tetragonal Ba2Mn4As2Te3 (No. 139) by r2SCAN+rVV10 → maximum local magnetic moment 3.99 μ_B, saturation magnetisation μ_0M_s 0.00 T, energy by which FM order is favored over the best competing order -428 meV per magnetic atom
orthorhombic MnO(SO4) (No. 62) by r2SCAN+U → maximum local magnetic moment 2.25 μ_B, saturation magnetisation μ_0M_s 0.00 T, energy by which FM order is favored over the best competing order -2.4 meV per magnetic atom
tetragonal CeNiBC (No. 129) by r²SCAN (remark: the magnetic order is undecided) → maximum local magnetic moment 0.20 μ_B, saturation magnetisation μ_0M_s 0.08 T, magnitude of the spin polarisation of the Fermi-level density of states 43 %, energy by which FM order is favored over the best competing order 1 meV per magnetic atom
tetragonal Li15Gd2Cu3 (No. 123) by r2SCAN+rVV10 (remark: the magnetic order is undecided) → maximum local magnetic moment 7.13 μ_B, saturation magnetisation μ_0M_s 0.44 T, magnitude of the spin polarisation of the Fermi-level density of states 6 %
rhombohedral YMg2Ni9 (No. 166) by r²SCAN → maximum local magnetic moment 0.45 μ_B, saturation magnetisation μ_0M_s 0.24 T, magnitude of the spin polarisation of the Fermi-level density of states 49 %, energy by which FM order is favored over the best competing order 14 meV per magnetic atom
orthorhombic Ru2CuAu (No. 25) by r²SCAN → maximum local magnetic moment 0.45 μ_B, saturation magnetisation μ_0M_s 0.00 T, magnitude of the spin polarisation of the Fermi-level density of states 0.0 %, energy by which FM order is favored over the best competing order -1 meV per magnetic atom
tetragonal CdMn2O4 (No. 88) by PBE → maximum local magnetic moment 3.11 μ_B, saturation magnetisation μ_0M_s 0.00 T, energy by which FM order is favored over the best competing order -41 meV per magnetic atom
orthorhombic Mn2C (No. 58) by r²SCAN → maximum local magnetic moment 2.55 μ_B, saturation magnetisation μ_0M_s 1.95 T, magnitude of the spin polarisation of the Fermi-level density of states 13 %, energy by which FM order is favored over the best competing order 75.1 meV per magnetic atom
monoclinic Cr2NbWO8 (No. 3) by r²SCAN → maximum local magnetic moment 2.57 μ_B, saturation magnetisation μ_0M_s 0.64 T, magnitude of the spin polarisation of the Fermi-level density of states 100 %, energy by which FM order is favored over the best competing order 23 meV per magnetic atom
rhombohedral Mn3OsO6 (No. 146) by r2SCAN+rVV10 → maximum local magnetic moment 3.80 μ_B, saturation magnetisation μ_0M_s 1.21 T, magnitude of the spin polarisation of the Fermi-level density of states 100 %, energy by which FM order is favored over the best competing order 35 meV per magnetic atom
ScH (P42/mmc) by r²SCAN (remark: the magnetic order is undecided) → maximum local magnetic moment 0.04 μ_B, saturation magnetisation μ_0M_s 0.06 T, magnitude of the spin polarisation of the Fermi-level density of states 2 %, energy by which FM order is favored over the best competing order 4 meV per magnetic atom
orthorhombic LuMn2 (No. 63) by r²SCAN → maximum local magnetic moment 3.58 μ_B, saturation magnetisation μ_0M_s 0.01 T, magnitude of the spin polarisation of the Fermi-level density of states 29 %
hexagonal Hf5Ga3 (No. 193) by r²SCAN → maximum local magnetic moment 0.16 μ_B, saturation magnetisation μ_0M_s 0.06 T, magnitude of the spin polarisation of the Fermi-level density of states 0.0 %, energy by which FM order is favored over the best competing order 5 meV per magnetic atom
δ-Ti3Hg (No. 221) by r²SCAN → maximum local magnetic moment 1.13 μ_B, saturation magnetisation μ_0M_s 0.67 T, magnitude of the spin polarisation of the Fermi-level density of states 67 %, energy by which FM order is favored over the best competing order 26 meV per magnetic atom
Rb2CuNiCl6 (Cmmm) by r2SCAN+rVV10 → maximum local magnetic moment 1.47 μ_B, saturation magnetisation μ_0M_s 0.00 T, energy by which FM order is favored over the best competing order -47 meV per magnetic atom
NaNiInF6 (P42nm) by r2SCAN+U (remark: the magnetic order is undecided) → maximum local magnetic moment 1.76 μ_B, saturation magnetisation μ_0M_s 0.20 T, energy by which FM order is favored over the best competing order 0.0 meV per magnetic atom
monoclinic K2Cr3SbO8 (No. 12) by r2SCAN+U → maximum local magnetic moment 2.46 μ_B, saturation magnetisation μ_0M_s 0.00 T, energy by which FM order is favored over the best competing order -5 meV per magnetic atom
orthorhombic CaYFeTe4 (No. 25) by r²SCAN → maximum local magnetic moment 3.47 μ_B, saturation magnetisation μ_0M_s 0.00 T, magnitude of the spin polarisation of the Fermi-level density of states 0.0 %, energy by which FM order is favored over the best competing order -317 meV per magnetic atom
orthorhombic KMnO2 (No. 26) by r²SCAN → maximum local magnetic moment 3.17 μ_B, saturation magnetisation μ_0M_s 0.00 T, energy by which FM order is favored over the best competing order -77 meV per magnetic atom
orthorhombic ThMnCoGa2 (No. 44) by r²SCAN → maximum local magnetic moment 3.86 μ_B, saturation magnetisation μ_0M_s 0.00 T, magnitude of the spin polarisation of the Fermi-level density of states 0.0 %, energy by which FM order is favored over the best competing order -32.8 meV per magnetic atom
monoclinic AgFe3Se5 (No. 7) by r²SCAN → maximum local magnetic moment 3.32 μ_B, saturation magnetisation μ_0M_s 0.00 T, energy by which FM order is favored over the best competing order -401 meV per magnetic atom
rhombohedral Li3AgF6 (No. 148) by r²SCAN → maximum local magnetic moment 0.96 μ_B, saturation magnetisation μ_0M_s 0.00 T, energy by which FM order is favored over the best competing order -4 meV per magnetic atom
tetragonal CoAlSe2 (No. 122) by r²SCAN → maximum local magnetic moment 1.81 μ_B, saturation magnetisation μ_0M_s 0.00 T
monoclinic La2IrO6 (No. 14) by r²SCAN → maximum local magnetic moment 1.11 μ_B, saturation magnetisation μ_0M_s 0.00 T, energy by which FM order is favored over the best competing order -20.8 meV per magnetic atom
trigonal Ni2ZrN2 (No. 164) by r²SCAN → maximum local magnetic moment 0.87 μ_B, saturation magnetisation μ_0M_s 0.00 T, magnitude of the spin polarisation of the Fermi-level density of states 0.0 %, energy by which FM order is favored over the best competing order -25 meV per magnetic atom
monoclinic Sr2ZnGeN (No. 11) by r2SCAN+rVV10 → maximum local magnetic moment 0.05 μ_B, saturation magnetisation μ_0M_s 0.02 T, magnitude of the spin polarisation of the Fermi-level density of states 52 %
CCTO (CaCu3Ti4O12) by r²SCAN → maximum local magnetic moment 0.64 μ_B, saturation magnetisation μ_0M_s 0.00 T, energy by which FM order is favored over the best competing order -6 meV per magnetic atom [measured: ordered moment 0.796 μB (for Cu, 2 K, four-circle neutron diffraction)]
tetragonal Li2RhF7 (No. 84) by PBE → maximum local magnetic moment 0.94 μ_B, saturation magnetisation μ_0M_s 0.00 T, magnitude of the spin polarisation of the Fermi-level density of states 0.0 %, energy by which FM order is favored over the best competing order 0.0 meV per magnetic atom
layered perovskite Rb2MnF4 by r2SCAN+rVV10 → maximum local magnetic moment 4.20 μ_B, saturation magnetisation μ_0M_s 0.00 T, energy by which FM order is favored over the best competing order -36 meV per magnetic atom
CoMnCrO4 (Imma) by r2SCAN+U → maximum local magnetic moment 3.42 μ_B, saturation magnetisation μ_0M_s 0.63 T, energy by which FM order is favored over the best competing order -54 meV per magnetic atom
tetragonal U3N2Te2 (No. 139) by PBE → maximum local magnetic moment 2.99 μ_B, saturation magnetisation μ_0M_s 0.62 T, magnitude of the spin polarisation of the Fermi-level density of states 97 %, energy by which FM order is favored over the best competing order 55 meV per magnetic atom
monoclinic CrTi2O5 (No. 9) by r2SCAN+U → maximum local magnetic moment 2.43 μ_B, saturation magnetisation μ_0M_s 0.00 T, energy by which FM order is favored over the best competing order -11 meV per magnetic atom